Computed values

DFT-r2SCAN gives Sr3TiGe2O9 in P-3m1 an occupation n_3d per Ti atom of 2.0, a band center ε_3d − E_VBM of occupied Ti states of -3.50 eV, an occupation n_4s per Ge atom of 0.6, a band center ε_4s − E_VBM of occupied Ge states of -8.05 eV, an occupation n_4p per Ge atom of 0.9 and a band center ε_4p − E_VBM of occupied Ge states of -4.95 eV. GFN1-xTB (tight binding) gives B₂NAs in No. 31 an atomic volume of 9.5 Å^3/atom. DFT-r2SCAN gives Ba2Pd3AuSn4 in P-4m2 a volume-normalized absorption cross section of a small nanosphere in water (400–700 nm) of 33 μm²/μm³ and a volume-normalized absorption cross section of a small nanosphere in water (700–1350 nm) of 5.6 μm²/μm³. SOGGA gives In₃AgAs₂Se₂ in No. 115 a ΔEf of -0.23 eV/atom. r2SCAN+rVV10 shifted to the HSE06 gap predicts that Ca7SeCl12 in R-3 has a n(E ⊥ c) at 589 nm of 1.71 and a c-axis refractive index at 589 nm of 1.72. DFT-r2SCAN predicts that Ag₂Mg₃Ba₂ in No. 12 has an atomic volume of 30.5 Å^3/atom. DFT-r2SCAN gives AlRu₃Nb₂ in No. 65 an average atomic basin volume of niobium from Bader analysis of 12.7 Å3, an average atomic basin volume of ruthenium from Bader analysis of 19.4 Å3 and an average atomic basin volume of aluminum from Bader analysis of 6.1 Å3. DFT-r2SCAN predicts that Ca₂Li₂Si₅O₁₃ in No. 2 has an E_hull of 5 meV per atom, a crystal binding energy relative to isolated atoms of 6.13 eV/atom and a mass density of 2.74 g/cc. DFT-r2SCAN gives VBa₂N₃ in No. 64 an effective longitudinal optical phonon frequency of 43 meV. DFT-r2SCAN predicts that In₃ZnRh₂Mg₃ in No. 189 has a reflectance at 450 nm of 55 %, a reflectance at 550 nm of 57 %, a reflectance at 633 nm of 65 % and a reflectance at 650 nm of 66 %. As measured, Bi2S3 (Pnma) has a Young's modulus of 41.5 GPa. r2SCANh predicts that bismuthinite (bismuth(III) sulfide) has a shear modulus of a randomly oriented polycrystal of 14.0 GPa, an aggregate Young's modulus of 36.0 GPa, a ν_iso of 0.287, an elastic tensor component C11 of 29.7 GPa, an elastic tensor component C12 of 15.9 GPa and an elastic tensor component C13 of 13.5 GPa. DFT-r2SCAN gives Sc3TaRu4 in I4/mmm (remark: metallic, and in good metals electrons carry most of the heat) a bulk modulus divided by modulus of rigidity of 2.09, a longitudinal elastic wave velocity (vl) of 5.67 km/s, a S-wave velocity VS of 3.07 km/s, a mean sound speed of 3.42 km/s, a Debye temperature (ΘD) of 404 K and a minimum lattice thermal conductivity of 1.0 W m⁻¹ K⁻¹. HSE03+SOC gives InMgCaNaBr₆ in No. 146 an atomic volume of 31.4 Å^3/atom. DFT-r2SCAN predicts that In₂Rh₂Ba in No. 139 has a plasma energy ħω_p of 2.08 eV, an rms electron group velocity at EF of 4.05 ×10⁵ m/s, a resistivity–mean free path product (ρλ) of 50.6 ×10⁻¹⁶ Ω m², a min. plasma freq. of 2.06 eV, an ωp,max of 2.10 eV and a product of bulk resistivity and mean free path (ρ0λ) along the optimal axis of 47.1 ×10⁻¹⁶ Ω m². DFT-r2SCAN gives Sc₁₁Sb₃O₂₄ in No. 1 an E_hull of 0.0 meV per atom, a crystal binding energy relative to isolated atoms of 6.41 eV/atom, a mass density of 4.77 g/cc and a ΔHf (incl. SOC) of -3.246 eV/atom. DFT-PBEsol gives PdCoIr₂Si₂ in No. 156 (-1% biaxial strain in the (0001) plane) a density of electronic states g(E) within roughly 0.4 eV on either side of the Fermi level of 0.641 states/eV per atom, a spin polarisation near the Fermi level of -25.77 %, a maximum site-projected spin moment of 1.115 μB, a strain energy per atom of 3.353 meV per atom and a mean in-plane stress (negative in compression) of -4.119 GPa.